DFT results

- Na2H4TeO6 (space group C2/m, monoclinic): r²SCAN+rVV10 density 3.50 g/cm³, energy above competing phases -26 meV/atom, cohesive energy 3.78 eV/atom
- Cu2Au7 (space group P-62m, hexagonal): r2SCAN interband ε2 (3 eV) 7.6, interband ε2 (5 eV) 4.7
- K2Cu3As4O12 (space group C2/m, monoclinic): r²SCAN+U field gradient Vzz (K) 1.69 ×10²¹ V/m², field gradient's asymmetry (K) 0.83, quadrupole coupling size (K) 2.46 MHz, highest NQR line (K) 1.37 MHz
- Al2S3 (space group I41md, tetragonal): r2SCAN lattice constant a 6.732 Å, lattice constant c 10.56 Å, density 2.083 g/cm³, mean distance to the nearest neighbour 2.228 Å, shortest distance from Al to another atom 2.200 Å; vs observed: Al2S3 (wurtzite): density 2550 kg/m³
- MgTi3Se6 (space group P21/m, monoclinic): r²SCAN+rVV10 states at the Fermi level per eV per atom of its element (Ti 3d) 0.64, states at the Fermi level per eV per atom of its element (Se 4p) 0.053
- monoclinic HfO2, S–Ti defect pair (S_O–Ti_Hf): HSE06 (remark: S_O–Ti_Hf(+6) may not be converged; the host may rearrange around S_O–Ti_Hf(+6); shallow levels aren't counted) highest stable charge 6 e
- ordered RuAs0.5P1.5 (space group Pm, monoclinic): r2SCAN energy above hull 14 meV/atom, cohesive energy 4.89 eV/atom, density 6.76 g/cm³
- ZnPt(CN)4(111) surface (space group P42/mcm, tetragonal), terminated by a half-occupied layer of Pt, with ZnCN beneath, from the bulk band edges: r2SCAN surface electron affinity 3.45 eV
- ordered Cd0.75Zn0.25Br2 (space group R-3m, rhombohedral): r²SCAN+rVV10 energy of formation -1.02 eV/atom
- MnPd4Au4 (space group I4/mmm, tetragonal): r2SCAN reflectance (450 nm) 51 %, reflectance (550 nm) 56 %, reflectance (633 nm) 58 %, reflectance (650 nm) 59 %
- MgRu2P2 (space group I4/mmm, tetragonal): r2SCAN plasma frequency 4.17 eV, rms Fermi velocity 5.03 ×10⁵ m/s, resistivity times mean free path 16.2 ×10⁻¹⁶ Ω m², lowest plasma frequency 4.08 eV, highest plasma frequency 4.35 eV, resistivity times mean free path along best axis 15.2 ×10⁻¹⁶ Ω m²
- Yb2Si2O7 (space group C2/m, monoclinic): r2SCAN shear modulus 66.8 GPa, Young's modulus 175 GPa, Poisson ratio 0.31, density 6.14 g/cm³, hydrostatic bulk modulus 154 GPa, universal anisotropy index 1.1; vs observed: shear modulus 62 GPa, Young's modulus 168 GPa (β), Poisson's ratio 0.31, density 6.15 g/cm³ (keiviite, monoclinic, thortveitite group), bulk modulus 141 GPa
- CsSb(AsO4)2 (space group P-3, trigonal): r²SCAN shifted to the HSE06 gap onset of direct absorption at 1 per μm 4.93 eV, calculated onset above band gap 0.50 eV, onset of direct absorption at 10 per μm 5.55 eV, direct absorption at 589 nm 0.00 per μm, efficiency of an ideal solar cell 0.5 μm thick by direct absorption 0.0 %
- Sr2Al2Si (space group C2/m, monoclinic): r2SCAN elastic constant (C44) 45.1 GPa, elastic constant (C55) 39.8 GPa, elastic constant (C66) 29.0 GPa, elastic constant (C15) -4.7 GPa, elastic constant (C25) 0.2 GPa, elastic constant (C35) -14.8 GPa
- CaMg5 (space group P6/mmm, hexagonal): r2SCAN width of hyperbolic range 0.00 eV, mean interband ε2 from 800 to 2500 nm 37
- BaAg2SiS4 (space group I222, orthorhombic): r2SCAN mean electron mass 0.30 m_e
- KInS (space group P21/m): OFR2 volume 28.7 Å³/atom
- β1-Ni3Si, Ni 2p core-level photoemission, reference: NiAl, in space group 221: r2SCAN binding energy from the Fermi level 852.49 eV, binding energy shift -0.31 eV, initial state part of the shift -0.07 eV, screening part of the shift -0.24 eV
- Cs2NaGdHF5 (space group Amm2, orthorhombic), site: Gd1: PBEsol ΔSCF, scaled to measurement estimated energy of Ce³⁺'s lowest 4f-5d absorption 2.78 eV
- LaPu2F11 (space group Ibam, orthorhombic): r²SCAN+U electrons per atom (filled shells, La 5d) 0.8, band centre from the valence band top (filled shells, La 5d) -3.31 eV, electrons per atom (filled shells, La 4f) 0.2, band centre from the valence band top (filled shells, La 4f) -2.59 eV, electrons per atom (filled shells, Pu 6d) 1.1, band centre from the valence band top (filled shells, Pu 6d) -3.46 eV
- IrSiS (space group P21/c): HSE06 with spin–orbit coupling undoped Seebeck coefficient (900 K) 340 μV/K
- C6H10ClN3 (space group C2/c, monoclinic): r²SCAN+rVV10 field gradient Vzz (Cl) 2.11 ×10²¹ V/m², field gradient's asymmetry (Cl) 0.22, quadrupole coupling size (Cl) 4.16 MHz, highest NQR line (Cl) 2.10 MHz
- Sr2BN2Cl (space group Pnma, orthorhombic): r2SCAN elastic constant (C44) 24.0 GPa, elastic constant (C55) 14.3 GPa, elastic constant (C66) 23.9 GPa
- LaMg2 (space group P6/mmm): r2SCAN mean Bader charge (La) 0.49 e, mean Bader charge (Mg) -0.25 e
- Y6IrSe5 (space group C2/m, monoclinic): r2SCAN volume 24.7 Å³/atom
- Sr5As2P6 (space group C2/m): r²SCAN+rVV10 bulk modulus 50 GPa
- ScAg2Si2 (space group I4/mmm, tetragonal): optPBE-vdW (remark: without LO-TO splitting) top optical phonon 510 cm-1
- VPt5P (space group P4/mmm): r2SCAN volume 15.1 Å³/atom
- LaTeCl (space group Pnma, orthorhombic): r²SCAN+rVV10 elastic constant (C44) 34.5 GPa, elastic constant (C55) 29.5 GPa, elastic constant (C66) 43.6 GPa
- Co2NiPt3 (space group Cmmm, orthorhombic): HSE06 calculated band gap 0.00 eV
- MgZnMnF6 (space group P-31c): r²SCAN+U electrons per atom (filled shells, Zn 3d) 10, band centre from the valence band top (filled shells, Zn 3d) -4.26 eV, electrons per atom (filled shells, Mn 3d) 5.1, band centre from the valence band top (filled shells, Mn 3d) -1.38 eV, electrons per atom (filled shells, F 2p) 5.8, band centre from the valence band top (filled shells, F 2p) -4.06 eV
- C8H16Mn3N6O16 (space group P-1, triclinic): r²SCAN+U+rVV10 shifted to the HSE06 gap refractive index at long wavelengths 1.65, electronic permittivity 2.72, refractive index at 589 nm 1.67, birefringence at long wavelengths 0.280, birefringence at 589 nm 0.299, Abbe number 35